Mo₃Si₄ [I4/mmm] by PBEsol => density 7.00 g/cm³, states at Fermi level 0.24 per eV per atom
angelellite (Fe₄O₁₁As₂) [P1̄] by r²SCAN+U => magnetisation 0.00 T
FeSi-type ReSi by r²SCAN => density 13.13 g/cm³, energy above competing phases 54 meV/atom, cohesive energy 6.31 eV/atom, states at Fermi level 0.62 per eV per atom [lab value: density = 13.08 g/cm³ (cubic)]
CrSe [P4/nmm] by LDA (remark: the magnetic order is undecided) => magnetic moment 0.16 μB/atom
Ag₂KSb [Cmcm] by PBEsol => volume 26.2 Å³/atom
Au₂Pt₄Mg₃Y₃ [P3̄m1] by r²SCAN, for the best-conducting or the mean polarisation (remark: above a zero of ε1 at 3.08 eV that is too damped to count) => energy of the lowest plasmon for the best-conducting or the mean polarisation 12.46 eV
Ru₂TaTi [P6̄m2] by r²SCAN+SOC => density of states within about 0.2 eV of the Fermi level 0.922 states/eV per atom, mean Fermi velocity 3.581 10⁵ m/s
Pt₃Zn₂O₈ [R3m] by r²SCAN => density 8.69 g/cm³, energy above competing phases 62 meV/atom, cohesive energy 4.17 eV/atom
MgHgS2 [P-4m2] by WC => electron effective mass 0.14 m_e
Pt₂SeBr₂ [I4̄m2] by rev-vdW-DF2 => density 8.44 g/cm³
PdK₂Br₄ [P4/mmm], +1% uniaxial strain along [001] by PBEsol => energy relative to the unstrained cell 0.148 meV/atom, uniaxial stress, positive in tension 0.176 GPa
Ir₂Lu₅Si₂Te₄ [Pm] by r²SCAN => density 9.21 g/cm³, energy above competing phases 69 meV/atom, cohesive energy 5.47 eV/atom, states at Fermi level 0.38 per eV per atom
Tl [P6₃/mmc] by vdW-DF-C09 => lowest optical phonon at the zone centre (negative if imaginary) 32.32 cm⁻¹
SbAs₃S₆ [P1̄] by r²SCAN+rVV10 => magnetic moment 0.00 μB/atom
NbHfC₂ [P3̄m1] by MACE-MPA-0 (machine-learned potential) (remark: without LO-TO splitting) => highest zone-center phonon 554 cm-1
AlMnSi [P4/nmm] by PBEsol => volume 13.7 Å³/atom
ZrPbN₂ [P3m1] by PET-MAD-S 1.6+D3(BJ) (machine-learned potential) => lowest optical phonon at the zone centre (negative if imaginary) 69.05 cm⁻¹
PtS₂ [P3̄m1], 2D slab, 3 layers by SevenNet-0+D3(BJ) (machine-learned potential) => cleavage energy 0.62 J/m2
SrHI [P4/nmm] by r²SCAN+U, at the ground state's structure => estimated depth of Eu²⁺'s 5d level below the conduction band 0.89 eV
C15 V₂Ta by PBEsol (remark: without LO-TO splitting) => highest zone-center phonon 374 cm-1
ZnPb₂F₆ [I4/mmm] by HSE06 => magnetic moment 0.00 μB/atom
LiYPb [F-43m] by r²SCAN => magnetic moment 0.00 μB/atom
ordered Mg₀.₅Zn₀.₅O [R3m], +1.5% uniaxial strain along [11-20] by PBEsol => bulk modulus 130 GPa
Ho2S3 [P6322] by r²SCAN (remark: 4f moments left out) => magnetic moment 0.00 μB/atom
VSbO₄ [C2/c] by r²SCAN+rVV10 => magnetic moment 0.00 μB/atom
Be₂LiNa₃F₈ [C2/c] by r²SCAN, of the electrons alone, at long wavelengths => refractive index 1.359, birefringence 0.001
Cu₅K₂P₃ [R3m], ion: Cu, by: vacancy by the learned potential PET-MAD (on structures that it relaxed and DFT didn't) => migration barrier for Cu by vacancies, by a learned potential 0.16 eV
B2 RhSc by r²SCAN => formation energy -1.08 eV/atom [lab value: formation enthalpy = -189 kJ/mol]
ordered Hf₀.₇₅Zr₀.₂₅N [Pm3̄m] by WC => density of states within about 0.4 eV of the Fermi level 0.310 states/eV per atom
rock-salt NaCl [Fm-3m], at 2 GPa by SCAN => volume 20.3 Å³/atom [lab value: NaCl (Fm-3m) at ambient pressure: volume = 21.99 Å³/atom (293 K, diffraction)]
TiCaN₂ [P4/nmm] by PBE => volume 13.6 Å³/atom [lab value: TiCaN2 (Pmmn): volume = 13.41 Å³/atom (293 K, diffraction)]
Nb₂ZrCN₂ [I4/mmm] by LDA (remark: doubtful: it includes the strain energy of another functional's geometry) => formation energy -1.45 eV/atom